Within rVV10, ZrSnSe2Te2 in C2/m is found to have an atomic volume of 29.1 Å3/atom.
Within DFT (r2SCAN), rhombohedral bismuth dioxide in R3m, rhombohedral is found to have an atomic volume of 14.0 Å3/atom. In the lab, BiO2 (P21/m) shows a volume of 23.80 Å³/atom (298 K, diffraction).
tetragonal V2B in I4/mcm, tetragonal (under 5 GPa pressure) was studied in DFT (PBEsol), where its atomic volume equals 10.1 Å3/atom.
Within DFT (r2SCAN), triclinic Na8Ba4Mg3Zn(PO4)8 in P-1, triclinic is found to have an atomic volume of 12.1 Å3/atom.
monoclinic SnIrTe4 in C2/m, monoclinic was studied in r²SCAN+rVV10, where its atomic volume equals 27.8 Å3/atom.
monoclinic RbLiHfSe3 in P2_1/m, monoclinic was studied in r²SCAN+rVV10, where its atomic volume equals 26.5 Å3/atom.
Within r²SCAN+rVV10, tetragonal Sr3BiTe4 in I4/mmm, tetragonal is found to have an atomic volume of 36.3 Å3/atom.
alpha-rhombohedral boron (under 5 GPa pressure) was studied in DFT-LDA, where its atomic volume equals 6.9 Å3/atom. In experiments on B (R-3m) at ambient pressure, the volume is 7.32 Å³/atom (diffraction).